vdW-DF-cx predicts that NbZr$_{2}$HfN$_{4}$ (space group P$\bar{6}$m2) has a DOS within ~0.2 eV of E$_{F}$ of 0.361 states/eV per atom. DFT (PBE) predicts that Lu (space group P63/mmc) has a DOS within ~0.2 eV of E$_{F}$ of 1.711 states/eV per atom and a mean carrier speed at the Fermi energy of 2.953 10⁵ m/s. r2SCAN meta-GGA gives NaPO$_{3}$NH$_{3}$ (space group P6$_{3}$) a hydrostatic piezoelectric strain constant of 9.5 pC/N, an algebraically smallest principal piezoelectric strain constant under a polar-axis field of 0.3 pC/N, a max. piezoelectric shear coefficient d$_{shear}$ of 10.3 pC/N and a k²_max (thickness-shear mode) of 6.5 %. DFT (PBE) predicts that LaAl2Si2 (space group P-3m1) has a crystal density of 3.78 g/cm^3, a decomposition energy ΔE$_{d}$ (compound minus competing phases) of -1 meV/atom, an E$_{coh}$ of 4.46 eV per atom and a DOS at E$_{F}$ of 0.39 per eV per atom. HSE06 hybrid DFT gives SnClF (space group Pnma) a calculated bandgap of 4.18 eV. r2SCAN meta-GGA gives YB$_{2}$C$_{2}$ (space group P4/mbm) (wavelength: 633, thickness: 10) an a* of 16, a CIE 1976 colour parameter b* of 8, a chroma of 18, a planar-surface α$_{s}$ of 48 %, a luminous transmittance in daylight (10 nm film) of 65 % and a width of the photon-energy interval showing hyperbolic behaviour of 0.13 eV. DFT (PBEsol) gives IrRu$_{3}$ (space group P$\bar{6}$m2) a lattice parameter a of 2.699 Å, a lattice parameter c of 8.561 Å, a crystal density of 15.23 g/cm^3 and a mean distance to the closest neighbouring atom of 2.630 Å. r2SCAN meta-GGA gives LiBF4 (space group R3) a crystal density of 1.86 g/cm^3 and an E$_{coh}$ of 5.03 eV per atom. As measured, LiBF4 (P3121) has a density of 1.967 g/cm³. DFT (PBE) gives rock-salt SnTe (at 6 GPa) a polycrystalline longitudinal elastic wave velocity v$_{l}$ of 3.998 km s⁻¹, a transverse sound velocity v$_{t}$ of the polycrystalline aggregate of 2.201 km s⁻¹ and a Debye temperature from elastic constants of 237.2 K. As measured, SnTe (Fm-3m) at ambient pressure has a longitudinal speed of sound of 3.23 km/s (298 K) and a transverse speed of sound of 1.838 km/s. As measured, SnTe (cubic NaCl, Fm-3m) at ambient pressure has a Debye temperature of 175 K (calorimetric, three-dimensional Debye fit, 50 K to room temperature). DFT (PBE) predicts that BeRhDy (space group P6$_{3}$/mmc) has an E$_{f}$ of -0.60 eV per atom. DFT-LDA gives Nb (space group Im$\bar{3}$m) (-0.75% biaxial strain in the (001) plane) a cell volume per atom of 17.1 Å^3/atom. As measured, unstrained Nb (Im-3m) has a volume of 18.07 Å³/atom (diffraction). r2SCAN+rVV10 gives Na$_{2}$CsBr$_{3}$ (space group Immm) a crystal density of 3.47 g/cm^3, a decomposition energy ΔE$_{d}$ (compound minus competing phases) of 35 meV/atom and an E$_{coh}$ of 3.10 eV per atom. r2SCAN meta-GGA predicts that MoTaN$_{2}$ (space group Pmm2) has a cell volume per atom of 10.4 Å^3/atom. r2SCAN meta-GGA gives NiCo$_{3}$ (space group P6$_{3}$/mmc) (transition: Curie) an energy cost of spin disorder of 339 meV per spin, a fraction of the local moment magnitude retained in the spin-disordered state of 91 % and a pressure change ΔP induced by magnetic disorder of 2.1 GPa. Stillinger-Weber (force field) predicts that CdZn4S5 (space group R3m) (+2% uniaxial strain along [0001], other dimensions held) has an energy relative to the unstrained structure of 2.824 meV/atom and an axial stress under uniaxial loading (tensile positive) of 2.053 GPa. HSE06 hybrid DFT gives YNaS$_{2}$ (space group R$\bar{3}$m) a calculated direct gap E$_{g}$,dir of 4.135 eV. r2SCAN+rVV10 predicts that In$_{3}$LiP$_{2}$S$_{2}$ (space group P$\bar{4}$m2) has a calculated Kane energy at the minimum direct band gap of 5.39 eV and a calculated offset of the absorption edge above E$_{g}$ of 0.09 eV. r2SCAN meta-GGA predicts that vaterite CaCO$_{3}$ (Ama2 model) has an ε$_{s}$ of 7.8. As measured, CaCO3 (phase not stated) has a static permittivity of 8.31 (298 K, component 33, at 94 GHz). r2SCAN+rVV10 gives In$_{2}$O$_{3}$ (space group Pbcn) a crystal density of 7.54 g/cm^3, a decomposition energy ΔE$_{d}$ (compound minus competing phases) of 29 meV/atom and an E$_{coh}$ of 4.65 eV per atom. When In2O3 (Ia-3) is measured, the cohesive energy is 4.46 eV per atom (heats of formation). When In2O3 (cubic Tl2O3 type, Ia-3) is measured, the density is 7.14 g/cm³. r2SCAN meta-GGA predicts that GaNaH$_{3}$ (space group P2$_{1}$/c) has a calculated minimum direct band gap of 4.16 eV. PBE0 predicts that EuLiF$_{3}$ (space group Pm$\bar{3}$m) has a PBE0 band gap of 4.28 eV. r2SCAN+rVV10 predicts that Ga2TeSe2 (space group Cc) has a calculated Kane energy at the minimum direct band gap of 2.42 eV and a calculated offset of the absorption edge above E$_{g}$ of 0.18 eV. DFT (PBE) gives CdAs2 (space group I4122) a cell volume per atom of 26.6 Å^3/atom. DFT (PBE) predicts that GeS2 (space group P-3m1) has a crystal density of 3.17 g/cm^3, a decomposition energy ΔE$_{d}$ (compound minus competing phases) of 137 meV/atom and an E$_{coh}$ of 3.49 eV per atom. As measured, GeS2 (orthorhombic, Fdd2) has a density of 3.01 g/cm³ (298 K). As measured, GeS2 (phase not stated) has a cohesive energy of 3.63 eV per atom (heats of formation). DFT (PBEsol) gives Li4H3I (space group Pm-3m) an average high-frequency dielectric constant of 4.187, a n$_{avg}$ (long-wavelength limit, mean over directions) of 2.046 and an extraordinary minus ordinary refractive index of 0.000. r2SCAN meta-GGA predicts that berlinite (AlPO$_{4}$) (space group P3$_{1}$21) has a shear modulus of elasticity of 33 GPa and a Young's modulus (Y) of 75 GPa. When it is measured, the shear modulus is 33.02 GPa (α-quartz type, 298 K, Hill average from single-crystal constants, ultrasonic pulse). HSE06 hybrid DFT predicts that Tl2HfO2F2 (space group Cmmm) has a cell volume per atom of 19.5 Å^3/atom. r2SCAN+rVV10 predicts that TlLiRbAsO$_{4}$ (space group Cmc2$_{1}$) has a net magnetization of 0.00 μB per atom. r2SCAN meta-GGA gives Na5Li2Hg (space group P4/mmm) a planar-surface α$_{s}$ of 10 %, a localised surface plasmon Q factor (−ε$_{1}$/ε$_{2}$) for 555 nm light of 4.78, a reflectivity R(λ = 555 nm) of 88 %, a luminous transmittance in daylight (10 nm film) of 68 %, a reflectance contrast between polarisations at 555 nm of 14 points and an intermediate-to-maximum principal plasma frequency ratio of 0.94. r2SCAN meta-GGA gives MnFeSiN3 (space group Cc) a largest atom-resolved magnetic moment of 3.59 μB. HSE06 hybrid DFT predicts that the (100) surface plane of nadorite (PbSbO$_{2}$Cl) (8.5 Å film) has a surface ionisation energy of 6.36 eV. MACE-MPA-0 (machine-learned potential) predicts that ZnSe (space group Fm$\bar{3}$m) has an E − E$_{ZB}$ of 294.6 meV/atom.